Simulation summary

Formula, Space group, System, measured, Theory, Result
tetragonal SrMgPt, P4/nmm, -, -, DFT-r2SCAN, wavelength (dip in reflectance) 450 nm; reflectance (dip in reflectance) 36 %
cubic MgTiRhPd, F4̄3m, -, -, DFT-r2SCAN, states at the Fermi level per eV per atom of its element (Ti 3d) 1.14; states at the Fermi level per eV per atom of its element (Rh 4d) 0.52; states at the Fermi level per eV per atom of its element (Pd 4d) 0.40
La6OsI10, P-1, -, "volume = 41.38 Å³/atom (293 K, diffraction)", r²SCAN+rVV10, volume 41.8 Å³/atom
TiMn3Ir2Al2, P-4m2, -, -, DFT-r2SCAN, plasma frequency 2.23 eV; rms Fermi velocity 2.44 ×10⁵ m/s; resistivity times mean free path 27.2 ×10⁻¹⁶ Ω m²; lowest plasma frequency 0.88 eV; highest plasma frequency 2.66 eV; resistivity times mean free path along best axis 19.5 ×10⁻¹⁶ Ω m²
tetradymite-type Sb₂Te₂Se, -, -, "band gap = 0.34 eV (296 K, optical transmission)", r²SCAN+D4, calculated band gap 0.25 eV
orthorhombic CaMn₂O₄, Pbcm, calculated at 600 K, -, r²SCAN+U, frequency below which heat is carried (50%) 84 cm-1; frequency below which heat is carried (90%) 490 cm-1
monoclinic Ta₂Ir₂SnSi, Pm, -, -, DFT-HSE06, calculated least direct gap 1.71 eV; calculated band gap with spin-orbit coupling 1.45 eV; calculated least direct gap with spin-orbit coupling 1.63 eV
monoclinic Ag₂NiGaF₈, P2/m, -, -, r²SCAN+U, elastic constant (C11) 46.5 GPa; elastic constant (C12) 28.1 GPa; elastic constant (C13) 37.3 GPa; elastic constant (C22) 126 GPa; elastic constant (C23) 29.6 GPa; elastic constant (C33) 50.3 GPa